compound; symmetry; case; method; remark; calculated bandgap [eV]; expt.
ordered Ga0.5Al1.5O3; R-3; -1% (0001) biaxial strain; HSE06@PBE; -; 6.71; Ga0.5Al1.5O3 (alloy, R-3c): band gap 7.88 eV (film, XPS energy-loss onset)
wurtzite beryllia; P6_3mc; start: r²SCAN; GW (G₀W₀@r2SCAN); -; 11.18; band gap 10.6 eV
rock-salt AgBr; Fm-3m; -; LDA; doubtful: the gap is so narrow that the bands may be crossed or inverted; 0.03; band gap 2.7 eV (rock-salt)
PtSnBr6; P1; -; HSE06; -; 1.47; -
TiV2B6; R-3m; -; LAK; -; 0.00; -
Eu2Pd6P3; P-62m; -; r2SCAN+rVV10; -; 0.00; -
ordered Ta0.6Nb0.4(001) slab; C2/m; 5.1-Å-thick slab; PBEsol; -; 0.00; -
K4InBr5; I4/m; start: r²SCAN; GW (G₀W₀@r2SCAN); -; 5.07; -